Al4Pd4Ca3 (Immm, #71)
functional: r²SCAN
convex hull distance ΔE_hull: 46 meV atom⁻¹
cohesive energy (E_coh): 4.12 eV atom⁻¹
DOS(EF): 0.39 per eV per atom
band-structure Sommerfeld coefficient γ_band: 10.2 mJ/(mol K²)
crystallographic density Dx: 5.09 g/cm³

SnAlFe (I4mm, #107), +2.25% isotropic strain within the (001) plane
functional: PBEsol+DMFT
Sommerfeld constant: 37.65 mJ/(mol K²)

HgBa2S3 (Pnma, #62)
functional: r²SCAN+rVV10
vibrational entropy at 50 K: 39.0 J/(mol K)
vibrational entropy at 100 K: 97.8 J/(mol K)
vibrational entropy at 200 K: 183.0 J/(mol K)
vibrational entropy at 298 K: 238.8 J/(mol K)
vibrational entropy at 600 K: 340.8 J/(mol K)
vibrational entropy at 1000 K: 416.4 J/(mol K)

MnFe3Si4 (R3), double counting: fixed, bands: r2scan, kelvin: 600
functional: r²SCAN+DMFT at 600 K with a fixed double counting
magnetic-ion character at the poorer band edge in DMFT, set to 0 if gapless or if a wide band determines the gap: 0.00 %
electronic heat capacity coefficient by DMFT: 17.6 mJ/(mol K²)

Y5Ir4In (P4/mmm)
functional: r²SCAN
convex hull distance ΔE_hull: 23 meV atom⁻¹
cohesive energy (E_coh): 5.98 eV atom⁻¹
DOS(EF): 0.36 per eV per atom
band-structure Sommerfeld coefficient γ_band: 8.5 mJ/(mol K²)
crystallographic density Dx: 10.32 g/cm³
formation energy with SOC: -0.807 eV atom⁻¹

MoHf4N3 (P63/mmc, #194)
functional: PBEsol+DMFT
Sommerfeld constant: 16.896 mJ/(mol K²)

In2Rh3La (P6/mmm, #191)
functional: r²SCAN
convex hull distance ΔE_hull: 0.0 meV atom⁻¹
cohesive energy (E_coh): 4.84 eV atom⁻¹
DOS(EF): 0.59 per eV per atom
band-structure Sommerfeld coefficient γ_band: 8.28 mJ/(mol K²)
crystallographic density Dx: 9.05 g/cm³

amorphous hafnium aluminum oxynitride (Hf0.74Al0.26O1.055N0.543)
functional: r²SCAN+rVV10
remark: a learned potential made the glass
phonon entropy Sph (T = 300 K): 2.29 k_B per atom
phonon zero-point energy: 73.0 meV atom⁻¹

BaTe5 (Cmmm)
functional: r²SCAN+rVV10
convex hull distance ΔE_hull: 112 meV atom⁻¹
cohesive energy (E_coh): 3.07 eV atom⁻¹
DOS(EF): 0.48 per eV per atom
band-structure Sommerfeld coefficient γ_band: 6.72 mJ/(mol K²)
crystallographic density Dx: 6.43 g/cm³
formation energy with SOC: -0.610 eV atom⁻¹

Rh3Ta, thin (111)-oriented layer, thickness ≈ 11 Å, Zn substituted for the outermost Rh
functional: PBEsol+DMFT
Sommerfeld constant: 5.464 mJ/(mol K²)

CuCsO (Cmcm, #63)
functional: r²SCAN+rVV10, harmonic, at constant volume
harmonic heat capacity CV at 298 K (r2SCAN): 65.7 J/(mol K)

Al5IrCr (P4/mmm, #123)
functional: r²SCAN
convex hull distance ΔE_hull: 81 meV atom⁻¹
cohesive energy (E_coh): 4.52 eV atom⁻¹
DOS(EF): 0.36 per eV per atom
band-structure Sommerfeld coefficient γ_band: 6.02 mJ/(mol K²)
crystallographic density Dx: 5.65 g/cm³
formation energy with SOC: -0.429 eV atom⁻¹

Al4Cu2Fe (R-3m, #166)
functional: r²SCAN
convex hull distance ΔE_hull: 0.0 meV atom⁻¹
cohesive energy (E_coh): 4.09 eV atom⁻¹
DOS(EF): 0.27 per eV per atom
band-structure Sommerfeld coefficient γ_band: 4.48 mJ/(mol K²)
crystallographic density Dx: 4.99 g/cm³

NiPd2Te2 (Ibam, #72)
functional: PBEsol+DMFT
Sommerfeld constant: 7.875 mJ/(mol K²)

FeSc6Te2 (P-62m, #189), double counting: fixed, kelvin: 600
functional: r²SCAN+DMFT at 600 K with a fixed double counting, paramagnetic
calculated paramagnetic-phase band gap from dynamical mean-field theory: 0.0 eV
mass enhancement m*/m from DFT+DMFT: 1.09
linear specific-heat coefficient γ (DMFT, per f.u.): 20.7 mJ/(mol K²)
measured: FeSc6Te2 (P-62m): band gap = 0 eV (a metal, no gap), Sommerfeld coefficient = 72.99 mJ/(mol K²) (from 1.9 to 3.5 K, from the heat capacity, on a polycrystal)

Zn4Ag2Pd2Ba3 (P-3m1, #164)
functional: r²SCAN
convex hull distance ΔE_hull: 116 meV atom⁻¹
cohesive energy (E_coh): 2.66 eV atom⁻¹
DOS(EF): 0.34 per eV per atom
band-structure Sommerfeld coefficient γ_band: 8.9 mJ/(mol K²)
crystallographic density Dx: 6.29 g/cm³

B20 CrGe (P213, #198), uniaxial strain ε = -0.75% along [111]
functional: PBEsol+DMFT
Sommerfeld constant: 13.052 mJ/(mol K²)

Ag3Ni2La4 (P2/m, #10)
functional: r²SCAN
convex hull distance ΔE_hull: 0.0 meV atom⁻¹
cohesive energy (E_coh): 4.03 eV atom⁻¹
DOS(EF): 0.79 per eV per atom
band-structure Sommerfeld coefficient γ_band: 16.83 mJ/(mol K²)
crystallographic density Dx: 7.55 g/cm³

PdMn2Sc3Ge3 (Amm2, #38)
functional: r²SCAN
convex hull distance ΔE_hull: 0.0 meV atom⁻¹
cohesive energy (E_coh): 4.61 eV atom⁻¹
DOS(EF): 0.36 per eV per atom
band-structure Sommerfeld coefficient γ_band: 7.74 mJ/(mol K²)
crystallographic density Dx: 6.08 g/cm³

IrNiO4 (Cmmm, #65)
functional: PBEsol+DMFT at 600 K
magnetic-ion character at the poorer band edge in DMFT, set to 0 if gapless or if a wide band determines the gap: 0.00 %
electronic heat capacity coefficient by DMFT: 33.0 mJ/(mol K²)

NiCoMg (Amm2, #38)
functional: r²SCAN, quasi-harmonic to first order, at constant pressure, with the electrons' part, if any
r2SCAN isobaric heat capacity at 300 K: 71.4 J/(mol K)

KInSe2O6 (Pnma, #62)
functional: r²SCAN
vibrational entropy at 50 K: 24 J/(mol K)
vibrational entropy at 100 K: 76 J/(mol K)
vibrational entropy at 200 K: 168 J/(mol K)
vibrational entropy at 298 K: 239 J/(mol K)
vibrational entropy at 600 K: 390 J/(mol K)
vibrational entropy at 1000 K: 511 J/(mol K)

Pd8MgTe2 (C2/m, #12)
functional: r²SCAN
convex hull distance ΔE_hull: 25 meV atom⁻¹
cohesive energy (E_coh): 3.92 eV atom⁻¹
DOS(EF): 0.39 per eV per atom
band-structure Sommerfeld coefficient γ_band: 10.0 mJ/(mol K²)
crystallographic density Dx: 10.09 g/cm³
formation energy with SOC: -0.362 eV atom⁻¹

Tl2Pr (Cmmm, #65)
functional: r²SCAN, quasi-harmonic to first order, at constant pressure, with the electrons' part, if any
r2SCAN isobaric heat capacity at 300 K: 77.7 J/(mol K)

Rh3Mn2Ge (P-3m1, #164)
functional: r²SCAN
convex hull distance ΔE_hull: 0.0 meV atom⁻¹
cohesive energy (E_coh): 5.02 eV atom⁻¹
DOS(EF): 0.25 per eV per atom
band-structure Sommerfeld coefficient γ_band: 3.48 mJ/(mol K²)
crystallographic density Dx: 9.86 g/cm³

Tc4LuGe2 (Cmmm, #65)
functional: r²SCAN
convex hull distance ΔE_hull: 0.0 meV atom⁻¹
cohesive energy (E_coh): 5.69 eV atom⁻¹
DOS(EF): 0.75 per eV per atom
band-structure Sommerfeld coefficient γ_band: 12.39 mJ/(mol K²)
crystallographic density Dx: 10.07 g/cm³

Pd2Y3Ge4 (C2/m, #12)
functional: r²SCAN
convex hull distance ΔE_hull: 22 meV atom⁻¹
cohesive energy (E_coh): 4.94 eV atom⁻¹
DOS(EF): 0.32 per eV per atom
band-structure Sommerfeld coefficient γ_band: 6.84 mJ/(mol K²)
crystallographic density Dx: 7.08 g/cm³

Nb2TiHf (F-43m, #216)
functional: r²SCAN
convex hull distance ΔE_hull: 79 meV atom⁻¹
cohesive energy (E_coh): 5.90 eV atom⁻¹
DOS(EF): 1.19 per eV per atom
band-structure Sommerfeld coefficient γ_band: 11.24 mJ/(mol K²)
crystallographic density Dx: 9.02 g/cm³
formation energy with SOC: 0.069 eV atom⁻¹

W–Mo metallic glass (76 at.% W and 24 at.% Mo)
functional: r²SCAN
remark: a learned potential made the glass; some cells are partly ordered
Fermi-level density of states: 0.71 per eV per atom
bare linear-in-T coefficient of the electronic specific heat: 2.0 ×10⁻⁴ k_B/K per atom

CoNi2 (C2/m)
functional: r²SCAN
convex hull distance ΔE_hull: 88 meV atom⁻¹
cohesive energy (E_coh): 4.61 eV atom⁻¹
DOS(EF): 1.19 per eV per atom
band-structure Sommerfeld coefficient γ_band: 8.40 mJ/(mol K²)
crystallographic density Dx: 9.12 g/cm³

Ga2NiBa (R-3m, #166)
functional: r²SCAN
convex hull distance ΔE_hull: 60 meV atom⁻¹
cohesive energy (E_coh): 3.52 eV atom⁻¹
DOS(EF): 0.76 per eV per atom
band-structure Sommerfeld coefficient γ_band: 7.20 mJ/(mol K²)
crystallographic density Dx: 6.15 g/cm³

Pt3Pd2Fe (Cmmm, #65)
functional: r²SCAN
convex hull distance ΔE_hull: 0.0 meV atom⁻¹
cohesive energy (E_coh): 5.19 eV atom⁻¹
DOS(EF): 0.65 per eV per atom
band-structure Sommerfeld coefficient γ_band: 9.12 mJ/(mol K²)
crystallographic density Dx: 16.02 g/cm³
formation energy with SOC: -0.195 eV atom⁻¹